Calculated properties

formula; symmetry; case; theory; remark; atomic volume [Å^3/atom]; measured
C₄H₆N₄O₃S₂; P1̄; -; MACE-MPA-0+D3(BJ) (machine-learned potential); doubtful: it relaxed to a cell whose proportions differ from the given one's by over 8%; 11.5; volume 10.81 Å³/atom (100 K, diffraction)
Cu2Al3; P-3m1; -; HSE06; -; 14.8; -
MgPdAuZn; F-43m; -; r2SCAN; -; 15.5; -
CS₁₄; R3̄m; pressure: 1 GPa; optB88-vdW; -; 23.7; CS14 (R-3m) at ambient pressure: volume 25.30 Å³/atom (diffraction)
Na₂La₂SbCl₅; I4/mmm; pressure: 1 GPa; rev-vdW-DF2; -; 32.2; -
ordered MgTe₀.₇₅Se₀.₂₅; P4̄m2; -; r2SCAN; -; 31.8; -
ordered Cd₀.₂₅Zn₀.₇₅S; Cm; -; HSE06; -; 21.3; -
MgCuInTe₂S; Cm; -; HISS; -; 27.8; -
LaNiPdZn; R3m; -; r2SCAN; -; 19.3; -
Cs₄Sb₂S₅; Cm; -; r2SCAN+rVV10; -; 38.4; -
LaB₄; P4/mbm; -; revTPSS; -; 11.0; volume 11.21 Å³/atom (diffraction)
RbMg2Cd2As3; R-3m; -; r2SCAN+rVV10; -; 26.1; -
Y₃Ir₂Ga; P4/mmm; -; r2SCAN; -; 20.9; -
Pd₅PtCu₄; P2/m; -; PET-OMat-S (machine-learned potential); -; 14.1; -
Ti₂RuPt₃Si₄; P4̄m2; pressure: 15 GPa; r2SCAN; -; 14.4; -
Fe₂Pt₃Ni₂; R3m; -; EAM (force field); -; 12.7; -
Lu₂Pb₂O₇; Fd3̄m; -; PBEsol; -; 13.4; -
KIF2; P63/mmc; -; HSEsol; -; 25.3; -
Ta₂RuNiSn₂; I4̄2d; -; r2SCAN; -; 18.6; -
wurtzite BeS; -; (112̄0) biaxial strain, ε = -1.5%; PBEsol; -; 13.9; -
MnGaBO₅; P2₁/c; -; r2SCAN+U; -; 8.9; -
Cs₂SrClI₃; Immm; -; PET-OMat-S (machine-learned potential); -; 52.3; -
Ge₃Te₂Cl₆; P3̄; -; r2SCAN+rVV10; -; 31.6; -
Ti₄Zn; I4/mmm; (100) biaxial strain, ε = -1.2%; r2SCAN+D3(BJ)-ATM; -; 16.1; -
LiCoO₂; Pmmn; -; PET-OMat-S (machine-learned potential); -; 8.2; LiCoO2 (R-3m): volume 8.06 Å³/atom (diffraction)
CrTe₃; P2₁/c; -; r2SCAN; -; 30.8; -
Lu₃NbOs₄; Im3̄m; -; r2SCAN+rVV10; -; 17.4; -
Li₃Al₂; R3̄m; -; rVV10; -; 16.0; -
ordered Fe₃Ga₀.₅Al₀.₅; Cmmm; -; r2SCAN; -; 12.1; -
LaFeCoGe2; I-4m2; -; r2SCAN; -; 17.9; -
ScPdAs; P63mc; -; r2SCAN; -; 17.7; -
C₆H₆N₁₀O₈; P1̄; -; r2SCAN+rVV10; -; 9.7; volume 10.20 Å³/atom (153 K, diffraction)